Calculations on Cu8Ti2Pt intermetallic (space group C2/m, #12) with r²SCAN yield a magnetization M of 0.12 μ_B/atom.

With r²SCAN+rVV10 with HSE06 band edges, we obtain for interstitial S in BiInS3 (space group P21/m) (remark: further charges may be stable) an E(2+/0) - E_VBM of 0.79 eV, an E_CBM - E(2+/0) of 1.18 eV, an E(0/2−) - E_VBM of 1.42 eV and an E_CBM - E(0/2−) of 0.55 eV.

Calculations on Y5ScN6 (space group C2/m) with HSE yield a cell volume per atom of 14.0 Å3/atom.

Calculations on Zr3MnGa3 intermetallic (space group C2/m, #12) with r²SCAN yield a density of electronic states at εF of 0.47 per eV per atom.

Calculations on Li2Ga3SbO8 (space group R-3m) with HSE yield a computed band gap of 4.72 eV.

Calculations on CuMnPa2O8 (copper manganese protactinium oxide) (space group P1, #1) with r²SCAN shifted to the HSE06 gap yield a long-wavelength refractive index of 2.39, an ion-clamped dielectric constant of 5.73, a real refractive index (589 nm) of 2.52, a birefringence Δn at long wavelengths of 0.100, a 589 nm birefringence of 0.119 and an Abbe value of 13.

With r²SCAN, we obtain for Cs3Rb2OsO6 (cesium rubidium osmium oxide) (space group C2/m, #12) an avg. Bader vol. (Cs) of 32.4 Å³, an avg. Bader vol. (Rb) of 24.5 Å³, an avg. Bader vol. (Os) of 9.8 Å³ and an avg. Bader vol. (O) of 15.1 Å³.

With r²SCAN+rVV10 shifted to the HSE06 gap, we obtain for Cs2CuHgCl6 (cesium copper mercury chloride) (space group I4/mmm, #139) a long-wavelength refractive index of 1.95, an ion-clamped dielectric constant of 3.80, a real refractive index (589 nm) of 2.15, a birefringence Δn at long wavelengths of 0.062, a 589 nm birefringence of 0.212 and a threshold energy for direct absorption of 1 per micrometer of 2.33 eV.

With r²SCAN+rVV10, we obtain for the cubic ScAl3 (100)/δ-NbN (100) interface a work per unit area to separate the interface into two free surfaces of 1.92 J/m2, a d_min (film–substrate) of 2.19 angstrom and a ΔΦ (ScAl3 relative to NbN) of 0.578 eV.

Calculations on Be2Zn3Se5 (beryllium zinc selenide) (space group R3m, #160) with MN12-SX yield a computed band gap of 2.98 eV.

In experiments on KCuTe (P63/mmc), the volume is 28.57 Å³/atom (diffraction). Calculations on KCuTe (potassium copper telluride) (space group P63/mmc, #194) with HSE yield a cell volume per atom of 29.3 Å3/atom.

Calculations on amorphous SiLaTiOx (Si:La:Ti = 54:40:6) with r²SCAN+rVV10 (remark: a learned potential made the glass) yield an electronic dielectric constant of 3.24 and a static dielectric constant (electronic + ionic) of 13.4.

With r²SCAN, we obtain for NaYPd6B (sodium yttrium palladium boride) (space group F-43m, #216) a magnetization M of 0.00 μ_B/atom.

With r²SCAN with spin–orbit coupling, we obtain for VFeRhIr intermetallic (space group I-4m2, #119) a μ_orb of V (spins ∥ c) of 0.007 Bohr magnetons, a V orbital moment for magnetization along the a axis of -0.004 Bohr magnetons and a Fe orbital moment for magnetization along the a axis of 0.054 Bohr magnetons.

With HSE, we obtain for C14H15NO5S (space group Cc, #9) a computed band gap of 3.64 eV.

With r²SCAN+U+rVV10, we obtain for CsMnBr3 (space group P63/mmc) (at 300 K) a κL along a in a single 100 nm grain of 0.40 W m⁻¹ K⁻¹, a κL along b in a single 100 nm grain of 0.40 W m⁻¹ K⁻¹ and a phonon thermal conductivity in the c direction inside one 100 nm grain of 1.4 W m⁻¹ K⁻¹.